At the G0W0 from r2SCAN level, chalcopyrite ZnGeAs2 [I-42d] (on the r2SCAN structure) shows a calculated smallest direct gap of 1.05 eV. Experiment gives it a band gap of 1.15 eV.

At the HSE level, Bi2Ti2O7 [P41212] shows a calculated smallest direct gap of 3.83 eV. As measured, Bi2Ti2O7 (pyrochlore, Fd-3m) has a band gap of 2.8 eV (approximate).

According to HSE, RbClO4 [Pnma] has a calculated smallest direct gap of 8.02 eV.

According to HSE, francium sodium gallium fluoride (Fr₂NaGaF₆) [R3̄m, no. 166] has a calculated smallest direct gap of 8.03 eV, a calculated band gap including spin-orbit coupling of 7.44 eV and a calculated SOC-corrected minimum direct gap of 7.44 eV.

According to HSE, ZnNiCrO(PO₄)₂ [Pnma, no. 62] has a calculated smallest direct gap of 2.46 eV.

At the HSE level, Fr2TlAlCl6 [Fm-3m] shows a calculated smallest direct gap of 5.08 eV, a calculated band gap including spin-orbit coupling of 4.44 eV and a calculated SOC-corrected minimum direct gap of 4.90 eV.

At the HSE level, lithium zinc manganese oxide (Li₄ZnMnO₆) [C2, no. 5] shows a calculated smallest direct gap of 1.29 eV.

According to HSE, Sr2InReN4 [P-1] has a calculated smallest direct gap of 2.39 eV, a calculated band gap including spin-orbit coupling of 2.08 eV and a calculated SOC-corrected minimum direct gap of 2.37 eV.

According to HSE, rubidium lutetium copper sulfide (RbLuCuS₃) [Cmcm, no. 63] has a calculated smallest direct gap of 0.84 eV.

According to r²SCAN, Na(O2)2 [P4/mbm] has a calculated smallest direct gap of 0.72 eV.

According to r2SCAN+rVV10, ordered TlSe₀.₅S₀.₅ [Fmmm, no. 69] has a calculated smallest direct gap of 0.98 eV and a calculated band gap including spin-orbit coupling of 0.28 eV.

At the r²SCAN level, intermetallic NaAu [Fm3̄m, no. 225] shows a calculated smallest direct gap of 1.87 eV and a calculated band gap including spin-orbit coupling of 1.20 eV.

According to HSE, Cs₂SnIBr₅ [I4mm, no. 107] has a calculated smallest direct gap of 1.79 eV, a calculated band gap including spin-orbit coupling of 1.57 eV and a calculated SOC-corrected minimum direct gap of 1.57 eV. Experimentally, Cs2SnIBr5 (alloy, Fm-3m) has a band gap of 2.36 eV (film, optical absorption edge) and an optical gap of 2.36 eV (film, UV-vis-NIR absorption edge).

At the r2SCAN+rVV10 level, C₁₂H₂₄MgO₂ [P1̄, no. 2] shows a calculated smallest direct gap of 3.80 eV.

According to HSE, CaYPS [R3m] has a calculated smallest direct gap of 1.98 eV and a calculated band gap including spin-orbit coupling of 1.22 eV.

According to r²SCAN, CsMn(SCN)₃ [P2₁/c, no. 14] has a calculated smallest direct gap of 2.52 eV.

At the HSE level, MgZnTeSe [R3m, no. 160] shows a calculated smallest direct gap of 2.54 eV, a calculated band gap including spin-orbit coupling of 2.25 eV and a calculated SOC-corrected minimum direct gap of 2.25 eV.

At the r2SCAN+rVV10 level, C₉H₁₃ClN₂O₅ [P1̄, no. 2] shows a calculated smallest direct gap of 3.12 eV.

According to HSE, strontium magnesium tin selenide (SrMgSnSe₄) [Fdd2, no. 43] has a calculated smallest direct gap of 2.85 eV, a calculated band gap including spin-orbit coupling of 2.75 eV and a calculated SOC-corrected minimum direct gap of 2.75 eV. Experiment gives SrMgSnSe4 (orthorhombic) a band gap of 1.8 eV.

According to HSE, rubidium silver titanium fluoride (RbAgTiF₆) [P312, no. 149] has a calculated smallest direct gap of 4.66 eV, a calculated band gap including spin-orbit coupling of 4.54 eV and a calculated SOC-corrected minimum direct gap of 4.54 eV.

According to r2SCAN+rVV10, potassium sodium tin arsenide (K₃Na₂SnAs₃) [Cmce, no. 64] has a calculated smallest direct gap of 1.08 eV and a calculated band gap including spin-orbit coupling of 1.04 eV.

According to HSE, BaSn₂O₂(OH)₂ [P2₁/m, no. 11] has a calculated smallest direct gap of 2.93 eV, a calculated band gap including spin-orbit coupling of 2.65 eV and a calculated SOC-corrected minimum direct gap of 2.93 eV.

At the HSE level, rubidium sodium aluminum oxide (Rb₂NaAlO₃) [C2/m, no. 12] shows a calculated smallest direct gap of 4.30 eV and a calculated band gap including spin-orbit coupling of 4.27 eV.

According to HSE, silver scandium hafnium sulfide (Ag₂Sc₂HfS₆) [P3̄1m, no. 162] has a calculated smallest direct gap of 2.29 eV, a calculated band gap including spin-orbit coupling of 1.82 eV and a calculated SOC-corrected minimum direct gap of 2.29 eV.

According to HSE, PbFCl-type CaHCl has a calculated smallest direct gap of 4.94 eV.

According to r²SCAN, strontium calcium ruthenium oxide (Sr₃CaRu₂O₉) [P2₁/c, no. 14] has a calculated smallest direct gap of 1.32 eV.

At the HSE level, Li3MnPdO6 [C2] shows a calculated smallest direct gap of 0.45 eV.

According to HSE, Cu2B2SeS3 [C2] has a calculated smallest direct gap of 2.56 eV and a calculated band gap including spin-orbit coupling of 2.56 eV.

According to HSE, GaAlN2 [I-42d] has a calculated smallest direct gap of 4.23 eV and a calculated band gap including spin-orbit coupling of 4.23 eV.

According to HSE, C₃₀H₁₀Eu₄O₂₆ [P1̄, no. 2] has a calculated smallest direct gap of 2.18 eV.

At the HSE level, La₂SiAt₂ [P3̄m1, no. 164] shows a calculated smallest direct gap of 0.68 eV, a calculated band gap including spin-orbit coupling of 0.29 eV and a calculated SOC-corrected minimum direct gap of 0.62 eV.

At the HSE level, rubidium chromium sulfide (RbCrS₂) [R3̄m, no. 166] shows a calculated smallest direct gap of 2.79 eV.